{"compound": "Sn4HfS10", "space_group": "C2/m, monoclinic", "method": "r2SCAN+rVV10", "E_form [eV per atom]": -0.83}
{"compound": "AgCaSrSi3", "space_group": "Fmmm, orthorhombic", "method": "r2SCAN", "E_form [eV per atom]": -0.52}
{"compound": "KCN", "space_group": "Pmmn, orthorhombic", "method": "rVV10", "E_form [eV per atom]": -0.38, "lab value": "KCN (Fm-3m): formation enthalpy = -113 kJ/mol (298 K)"}
{"compound": "K2Cu(SO4)Cl2", "space_group": "Pnma", "method": "r2SCAN+U", "E_form [eV per atom]": -1.74}
{"compound": "Cr2V5Ta", "space_group": "I4/mmm, tetragonal", "method": "HSE06", "E_form [eV per atom]": 0.24}
{"compound": "Be3K2SiAs4", "space_group": "C222, orthorhombic", "method": "r2SCAN", "E_form [eV per atom]": -0.45}
{"compound": "FeNa4O3", "space_group": "P21/c, monoclinic", "method": "r2SCAN+U", "E_form [eV per atom]": -1.52, "lab value": "FeNa4O3 (Cc): formation enthalpy = -1206 kJ/mol (298 K, acid solution calorimetry)"}
{"compound": "TaNbAu8Ag2", "space_group": "P4/mmm", "system": "2 + 2 superlattice", "method": "GAM", "E_form [eV per atom]": 0.04}
{"compound": "ZrTaSe2Te2", "space_group": "P-3m1", "method": "HSE06+D3(BJ)", "E_form [eV per atom]": -0.98}
{"compound": "Cd3Te2Se", "space_group": "Cmc21", "method": "r2SCAN", "E_form [eV per atom]": -0.63}
{"compound": "VTaGe2Si2", "space_group": "C2/m, monoclinic", "method": "PBEsol", "E_form [eV per atom]": -0.34}
{"compound": "Pt9Nb2Sc", "space_group": "P4/mmm, tetragonal", "method": "r2SCAN", "E_form [eV per atom]": -0.80}
{"compound": "CrBi2S4", "space_group": "Pm, monoclinic", "method": "r2SCAN+rVV10", "E_form [eV per atom]": -0.57}
{"compound": "Ti4AuInC2", "space_group": "P-6m2", "method": "AM05", "E_form [eV per atom]": -0.70}
{"compound": "NbGaCoO6", "space_group": "Pna21, orthorhombic", "method": "r2SCAN+U", "E_form [eV per atom]": -1.92}
{"compound": "SrBe2SiO5", "space_group": "P31c", "method": "r2SCAN", "E_form [eV per atom]": -2.97}